NaLaSn2O6 (space group R3) was studied in PBEsol, where its a-axis length equals 5.681 angstrom, its unit-cell edge length c equals 13.77 angstrom, its theoretical density equals 6.411 g cm⁻³, its nearest-neighbor distance averaged over all atoms equals 2.114 angstrom and its Sn–neighbour distance averaged over the 6 closest atoms equals 2.060 angstrom.
Ti2Cr2N3 (space group I4/mmm) was studied in r2SCAN, where its a-axis length equals 4.129 angstrom, its unit-cell edge length c equals 7.951 angstrom, its theoretical density equals 5.922 g cm⁻³, its nearest-neighbor distance averaged over all atoms equals 1.987 angstrom, its minimum first-shell distance around Cr equals 1.988 angstrom and its distance from Cr to its farthest first-shell neighbor equals 2.065 angstrom.
Within r2SCAN, substitutional phosphorus on the oxygen site in pyrite-type PbO2 (1-in-16 replacement) is found to have an a-axis length of 5.515 angstrom, a mean dopant-site bond length (CN = 3) of 2.224 angstrom and a change in cell volume per atom of 8.343 %.
Rh2Pd2SbAs (space group P4mm) (-2% uniaxial strain along [110]) was studied in r2SCAN, where its a-axis length equals 3.917 angstrom, its unit-cell edge length c equals 6.433 angstrom, its theoretical density equals 10.36 g cm⁻³, its nearest-neighbor distance averaged over all atoms equals 2.475 angstrom, its minimum first-shell distance around Pd equals 2.456 angstrom and its distance from Pd to its farthest first-shell neighbor equals 2.920 angstrom.
As measured, Ni2ZrSn (Fm-3m) has a = 6.276 Å (diffraction). full-Heusler Ni2ZrSn was studied in BEEF-vdW, where its a-axis length equals 6.338 angstrom.
Within r2SCAN, RuIr7 (space group Fm-3m) is found to have an a-axis length of 7.671 angstrom, a theoretical density of 21.29 g cm⁻³ and a nearest-neighbor distance averaged over all atoms of 2.712 angstrom.
Ta2CoAl3 (space group P63/mmc) was studied in r2SCAN, where its a-axis length equals 5.072 angstrom, its unit-cell edge length c equals 7.815 angstrom, its theoretical density equals 9.573 g cm⁻³ and its nearest-neighbor distance averaged over all atoms equals 2.578 angstrom.
When Gd (P63/mmc) is measured, a = 3.63, c = 5.78 Å (hcp, 298 K). hcp Gd was studied in rVV10, where its a-axis length equals 3.611 angstrom and its unit-cell edge length c equals 5.765 angstrom.
MnFe2Ni (space group I4/mmm) was studied in PBEsol (remark: doubtful), where its a-axis length equals 3.455 angstrom, its unit-cell edge length c equals 7.150 angstrom, its theoretical density equals 8.770 g cm⁻³ and its nearest-neighbor distance averaged over all atoms equals 2.443 angstrom.
Al3NPAs (space group P3m1) (biaxially strained by -0.5% in the (11-20) plane) was studied in r2SCAN, where its a-axis length equals 3.652 angstrom, its unit-cell edge length c equals 9.033 angstrom, its theoretical density equals 3.181 g cm⁻³, its nearest-neighbor distance averaged over all atoms equals 2.138 angstrom, its minimum first-shell distance around P equals 2.288 angstrom and its distance from P to its farthest first-shell neighbor equals 2.336 angstrom.
Within r2SCAN, substitutional bismuth on the antimony site in Hf4AlC2Sb (space group P-6m2) (1-in-4 replacement) is found to have an a-axis length of 3.329 angstrom, a unit-cell edge length c of 14.12 angstrom, a mean dopant-site bond length (CN = 12) of 3.176 angstrom and a change in cell volume per atom of 0.551 %.
Ta3NbN5 (space group Cm) was studied in r2SCAN, where its a-axis length equals 9.715 angstrom, its b-axis length equals 4.275 angstrom, its unit-cell edge length c equals 6.856 angstrom, its theoretical density equals 11.59 g cm⁻³, its nearest-neighbor distance averaged over all atoms equals 2.107 angstrom and its lattice angle β of the conventional cell equals 134.7 deg.
AlB2N3 (space group Imm2) was studied in r2SCAN, where its a-axis length equals 2.724 angstrom, its b-axis length equals 8.176 angstrom, its unit-cell edge length c equals 3.914 angstrom, its theoretical density equals 3.452 g cm⁻³ and its nearest-neighbor distance averaged over all atoms equals 1.615 angstrom.
Within r2SCAN, In3Ga2P2Sb3 (space group C2) (biaxially strained by +1.6% in the (010) plane) is found to have an a-axis length of 13.87 angstrom, a b-axis length of 6.034 angstrom, a unit-cell edge length c of 9.761 angstrom, a theoretical density of 5.213 g cm⁻³, a nearest-neighbor distance averaged over all atoms of 2.530 angstrom and a minimum first-shell distance around Sb of 2.660 angstrom.
Within PBEsol, HfTi3Mn2 (space group P4/mmm) is found to have an a-axis length of 2.990 angstrom, a unit-cell edge length c of 9.915 angstrom, a theoretical density of 8.094 g cm⁻³, a nearest-neighbor distance averaged over all atoms of 2.597 angstrom and a closest atom–atom distance of 2.499 angstrom.
When Li2Pt3B (P4332) is measured, a = 6.755 Å. Within r2SCAN+D4, Li2Pt3B (space group P4332) is found to have an a-axis length of 6.769 angstrom.
Substitutional chromium on the copper site (site 1 of 2) in enargite-type Cu3PS4 (doped with 16.7% chromium) was studied in HSE06, where its a-axis length equals 7.449 angstrom, its b-axis length equals 6.327 angstrom, its unit-cell edge length c equals 6.129 angstrom, its mean dopant-site bond length (CN = 4) equals 2.466 angstrom and its change in cell volume per atom equals 2.618 %.
Within r2SCAN, substitutional germanium on the gallium site in ScGaAl (space group P-6m2) (1-in-12 replacement) is found to have an a-axis length of 4.346 angstrom, a unit-cell edge length c of 3.253 angstrom, a mean dopant-site bond length (CN = 3) of 2.519 angstrom and a change in cell volume per atom of 0.106 %.
Within r2SCAN, Ti2MoAl (space group P4/mmm) is found to have an a-axis length of 3.248 angstrom, a unit-cell edge length c of 6.084 angstrom, a theoretical density of 5.658 g cm⁻³ and a nearest-neighbor distance averaged over all atoms of 2.730 angstrom.
Experiment gives HoB2 (P6/mmm) a = 3.281, c = 3.811 Å (hexagonal). Within HSE06+D3, AlB2-type HoB2 is found to have an a-axis length of 3.237 angstrom and a unit-cell edge length c of 3.776 angstrom.
Rb2CaSe2O8 (space group R-3m) (biaxially strained by -2.25% in the (0001) plane) was studied in HSE06, where its a-axis length equals 5.612 angstrom, its unit-cell edge length c equals 22.16 angstrom, its theoretical density equals 4.096 g cm⁻³, its nearest-neighbor distance averaged over all atoms equals 1.867 angstrom, its minimum first-shell distance around Ca equals 2.509 angstrom and its distance from Ca to its farthest first-shell neighbor equals 2.509 angstrom.
In the lab, PbS (Fm-3m) shows a = 5.94 Å (295 K, synchrotron X-ray powder diffraction) and a density of 7.58 g/cm³ (galena, 298 K, approximate). galena (PbS) was studied in HSE06, where its a-axis length equals 5.968 angstrom, its theoretical density equals 7.475 g cm⁻³, its nearest-neighbor distance averaged over all atoms equals 2.984 angstrom, its minimum first-shell distance around S equals 2.984 angstrom and its distance from S to its farthest first-shell neighbor equals 2.984 angstrom.
InGaS2 (space group I4/mcm) was studied in r2SCAN, where its a-axis length equals 7.882 angstrom, its unit-cell edge length c equals 5.900 angstrom, its theoretical density equals 4.505 g cm⁻³, its nearest-neighbor distance averaged over all atoms equals 2.450 angstrom and its In–neighbour distance averaged over the 6 closest atoms equals 2.967 angstrom.
Experiment gives RbMnF3 (Pm-3m) a = 4.25 Å. Within r2SCAN+rVV10, cubic RbMnF3 is found to have an a-axis length of 4.212 angstrom.
Al2PSb (space group Pmc21) (at p = 6 GPa) was studied in r2SCAN, where its a-axis length equals 3.998 angstrom, its b-axis length equals 6.941 angstrom, its unit-cell edge length c equals 6.600 angstrom, its theoretical density equals 3.748 g cm⁻³, its nearest-neighbor distance averaged over all atoms equals 2.395 angstrom and its minimum first-shell distance around Al equals 2.326 angstrom.
As measured, AgInTe2 (I-42d) has a = 6.42, c = 12.59 Å (chalcopyrite, 298 K) and a density of 6.08 g/cm³ (chalcopyrite). AgInTe2 (space group I-42d) was studied in r2SCAN, where its a-axis length equals 6.519 angstrom, its unit-cell edge length c equals 12.83 angstrom, its theoretical density equals 5.819 g cm⁻³ and its nearest-neighbor distance averaged over all atoms equals 2.803 angstrom.
When YB4 (P4/mbm) is measured, a = 7.09, c = 4.01 Å (tetragonal D1e). YB4 (space group P4/mbm) was studied in r2SCAN0, where its a-axis length equals 7.082 angstrom and its unit-cell edge length c equals 4.008 angstrom.
Within r2SCAN, MgLaCuZn (space group Imm2) is found to have an a-axis length of 4.918 angstrom, a b-axis length of 4.925 angstrom, a unit-cell edge length c of 6.967 angstrom, a theoretical density of 5.749 g cm⁻³, a nearest-neighbor distance averaged over all atoms of 3.013 angstrom and a Cu–neighbour distance averaged over the 8 closest atoms of 3.015 angstrom.
In the lab, ErTl (Pm-3m) shows a = 3.715 Å (CsCl type, 298 K). Within PBEsol, ErTl (space group Pm-3m) is found to have an a-axis length of 3.762 angstrom, a theoretical density of 11.59 g cm⁻³, a nearest-neighbor distance averaged over all atoms of 3.258 angstrom and a closest atom–atom distance of 3.258 angstrom.
Measurements on SiI4 (Pa-3) find a = 11.98 Å (diffraction). SiI4 (space group Pa-3) was studied in rev-vdW-DF2, where its a-axis length equals 11.817 angstrom.
Experimentally, TiSi2 (Fddd) has a = 4.8, b = 8.27, c = 8.55 Å (quoted from Rosenkranz and Frommeyer, on the paper's own axes). C54 TiSi2 was studied in HSE06+D3, where its a-axis length equals 4.691 angstrom, its b-axis length equals 8.057 angstrom and its unit-cell edge length c equals 8.363 angstrom.
CaPdAl6 (space group P4/mmm) was studied in r2SCAN, where its a-axis length equals 4.236 angstrom, its unit-cell edge length c equals 8.604 angstrom, its theoretical density equals 3.317 g cm⁻³, its nearest-neighbor distance averaged over all atoms equals 2.641 angstrom, its minimum first-shell distance around Pd equals 2.557 angstrom and its distance from Pd to its farthest first-shell neighbor equals 2.557 angstrom.